BiB2O4F (#145) / DFT (r2SCAN) / bulk modulus B0: 97 GPa
LaCu2AlSi (P4/nmm) / DFT (r2SCAN) / DOS at EF: 0.41 per eV per atom
Sm3Au3Sb4 (I-43d) / r2SCAN+rVV10 / EFG tensor eigenvalue Vzz for Sb: -23.6 ×10²¹ V/m² / (Vxx − Vyy)/Vzz at the Sb site: 0.00 / absolute value of eQV_zz/h at the antimony nucleus: 310 MHz / highest nuclear quadrupole resonance frequency of antimony: 93.1 MHz
La2(SeO3)3 (Pnma), C on O's site, site 8d at 0.06 0.66 0.76, in the growth that favours it most / r2SCAN with HSE06 band edges (remark: further charges may be stable) / formation energy E_f of the defect with charge +4 for a Fermi level at the top of the valence band: -2.79 eV / formation energy E_f of the defect with charge +3 for a Fermi level at the top of the valence band: -1.23 eV / formation energy E_f of the defect with charge +1 for a Fermi level at the top of the valence band: 1.26 eV / formation energy E_f of the defect with charge 0 for a Fermi level at the top of the valence band: 3.46 eV
La2Rh5Ge4 (Fmmm) / DFT (r2SCAN) / volume per atom: 18.6 Å^3/atom
TlCrAsO6 (#5) / DFT (r2SCAN) / enthalpy of formation: -1.46 eV atom⁻¹
MgSeO3 (#62), Fe at the Mg position / hybrid DFT (HSE06) / E(+1/0) - E_VBM: 1.46 eV / E_CBM - E(+1/0): 4.16 eV / E(0/-4) - E_VBM: 4.52 eV / E_CBM - E(0/-4): 1.09 eV
CaCd5O6 (#12) / DFT (r2SCAN) / volume per atom: 13.1 Å^3/atom
SrCuF5 (#15) / DFT (r2SCAN) / splitting between the top valence band and the next same-spin band: 0.24 eV
Cu5Ge2 (Cmcm) / DFT (r2SCAN) / C11: 155 GPa / C12: 106 GPa / C13: 103 GPa / C22: 216 GPa / C23: 108 GPa / C33: 154 GPa
Tl2Ag2US4 (#12) / DFT (r2SCAN) / effective mass of holes in the b direction: 1.2 m0 / hole effective mass mh* at 13° from the (001) normal: 14 m0 / hole effective mass at 13° from the a axis: 32 m0
scheelite-type NaErW2O8 (#82) / hybrid DFT (HSE06) (remark: 4f levels left out) / computed band-gap energy: 5.34 eV
LaPd3S4 (#223) / DFT (r2SCAN) / reflectance at a wavelength of 450 nm: 37 % / reflectance at a wavelength of 550 nm: 37 % / reflectance at a wavelength of 633 nm: 42 % / reflectance at a wavelength of 650 nm: 42 %
RbKO2 (Aem2), 1 + 1 superlattice / mBEEF / E_onset (α = 10 μm⁻¹): 3.683 eV / reflectivity R(λ = 589 nm): 5.882 % / real part of the complex refractive index at 589 nm: 1.640 / extinction coefficient at 589 nm: 0.000 / real part of the complex refractive index at 193 nm: 1.826 / extinction coefficient at 193 nm: 0.234
CsZnCrTe3 (#11) / r2SCAN+rVV10 / magnitude of ms(Cr) with SOC: 3.23 μ_B / total spin moment (SOC included): 3.01 μB per formula unit
NaCl-type NaBr, on the r2SCAN+rVV10 structure / r2SCAN+rVV10 with independent particles and r2SCAN+rVV10's gap, at 589 nm / optical refractive index: 1.75 / refractive index anisotropy (Δn): 0.000 [expt.: refractive index 1.613 (long-wavelength limit, n infinity)]
FeTiF6 (#2) / r2SCAN+U and HSE06 / highest polar longitudinal optical phonon frequency: 718 cm^-1
Nb4GaC2 (#166) / DFT (r2SCAN) / EFG tensor eigenvalue Vzz for Ga: -15.8 ×10²¹ V/m² / (Vxx − Vyy)/Vzz at the Ga site: 0.00 / absolute value of eQV_zz/h at the gallium nucleus: 65.2 MHz / highest nuclear quadrupole resonance frequency of gallium: 32.6 MHz / EFG tensor eigenvalue Vzz for C: 0.03 ×10²¹ V/m²
NaSmMgCl6 (P-31c) / r2SCAN+rVV10 shifted to the HSE06 gap (remark: 4f levels left out) / photon energy at which the direct absorption coefficient reaches 1 μm⁻¹: 6.35 eV / computed energy difference ΔE (absorption onset minus band gap): 0.18 eV / photon energy at which the direct absorption coefficient reaches 10 μm⁻¹: 6.55 eV / absorption coefficient at 589 nm from direct transitions: 0.00 per μm / ideal solar cell efficiency for a 0.5 μm thick absorber with direct absorption only: 0.0 %
ordered Mg0.5Cd0.5Te (#115), Cu at the Mg position / r2SCAN+rVV10, against HSE06's band edges / acceptor ionization energy: 0.95 eV / ionization energy of the deepest defect level, measured from the nearer band edge: 0.95 eV
cubic ZnTe, +4.5% shear strain between [001] and [110] / PBEsol+U / elastic strain energy: 5.624 meV/atom / shear stress: 1.424 GPa
LiAsSe2 (#9) / hybrid DFT (HSE06) / computed band-gap energy: 1.13 eV [expt.: band gap 1.06 eV (powder)]
C2H3AuClN (P21/m) / BEEF-vdW (remark: doubtful: it relaxed to a cell whose proportions differ from the given one's by over 8%) / min. optical phonon freq. at Γ (imag. as negative): 18.81 cm^-1
BaMgRhIn3 (#51) / DFT (r2SCAN) / volume per atom: 25.2 Å^3/atom